- monoclinic Sr4AlIrO8 (space group P2_1/c): HSE06 calculated bandgap energy 0.72 eV
- tetragonal GeTiN2O (space group I4mm): r2SCAN0+SOC calculated bandgap energy 2.74 eV
- Ca3PuS4 (space group P4/mmm): HSE06 calculated bandgap energy 0.00 eV
- rhombohedral KSmSeS (space group R3m): HSE06 (remark: 4f levels left out) calculated bandgap energy 2.80 eV
- orthorhombic silver(I) perrhenate (space group Pmn2_1): HSE06 calculated bandgap energy 3.88 eV
- tetragonal In4PAs2Sb (space group I-42m): r2SCAN+SOC (remark: doubtful: the gap is so narrow that the bands may be crossed or inverted) calculated bandgap energy 0.10 eV
- orthorhombic C4H10N2O4 (space group P2_12_12_1), -0.5% (001) biaxial strain: HSE06+D3 calculated bandgap energy 6.62 eV [experiment: unstrained C4H10N2O4 (P212121): optical gap = 5.1 eV (single crystal, UV-vis absorbance and diffuse reflectance edge)]
- hexagonal Mg2Pt3O8 (space group P6_3mc): HSE06 calculated bandgap energy 2.92 eV
- tetragonal Hg2CdZnS4 (space group I-42m): r2SCAN+rVV10 calculated bandgap energy 0.74 eV
- triclinic NaPr(SeO4)2 (space group P-1): HSE06 (remark: 4f levels left out) calculated bandgap energy 5.78 eV
- rhombohedral La6NiRuIn2 (space group R-3): r²SCAN calculated bandgap energy 0.00 eV
- tetragonal CuGaCl4 (space group I-4): HSE06 calculated bandgap energy 3.89 eV
- cubic AgCuF3 (space group Pm-3m): r2SCAN+SOC calculated bandgap energy 0.00 eV
- CsK2Te2 (space group P21/m): r2SCAN+rVV10 calculated bandgap energy 0.00 eV
- SrRu2GeAs (space group I4mm): HISS calculated bandgap energy 0.00 eV
- K3Dy2TmO6 (space group C2/m): r²SCAN (remark: 4f levels left out) calculated bandgap energy 4.53 eV
- tetragonal In4AlPAs4 (space group I-4m2): HISS calculated bandgap energy 1.34 eV
- triclinic Au2AlAsS4 (space group P1): r²SCAN (remark: doubtful: it relaxed to a cell whose proportions differ from the given one's by over 8%) calculated bandgap energy 1.88 eV
- monoclinic In2GaAlTe4(1 0 0) surface (space group C2), 17.6 Å thick layer: HISS calculated bandgap energy 1.41 eV
- Pu2H2I3Br (space group P3m1): HSE06 calculated bandgap energy 2.76 eV
- HgZn2Te3 (space group C2221): LMBJ calculated bandgap energy 1.43 eV
- orthorhombic Ca2Pd2Cu(1 0 0) surface (space group Immm), 8.5 Å thick layer: PBEsol calculated bandgap energy 0.00 eV
- MnSn2O6 (space group Pbcn): HSE06 calculated bandgap energy 3.16 eV
- Mo3Co4Sn2 (space group P-3m1), +1.12% shear strain between [1-100] and [0001]: HSE06 calculated bandgap energy 0.00 eV
- rhombohedral Ga5P3Sb2 (space group R3m), uniaxial [11-20] strain of -0.8%: HSE06 calculated bandgap energy 0.38 eV
- PtI2Br2 (space group Cmmm): HSE06 calculated bandgap energy 0.98 eV
- orthorhombic TaNbF8 (space group Cmmm): rSCAN calculated bandgap energy 0.21 eV
- orthorhombic NiSbO2(1 1 0) surface (space group C222_1), 8.8 Å thick layer: HSE06 (remark: doubtful) calculated bandgap energy 0.60 eV
- Tl2Cu2ZrS4 (space group C2/m): HSE06 calculated bandgap energy 1.06 eV
- triclinic copper(II) metavanadate (space group P-1), -2.4% (001) biaxial strain: HSE06 calculated bandgap energy 3.46 eV
- orthorhombic CuCo5 (space group Cmmm): HSE03 calculated bandgap energy 0.00 eV
- orthorhombic Tl2CdBr2Cl2 (space group Ama2): HSE06 calculated bandgap energy 3.75 eV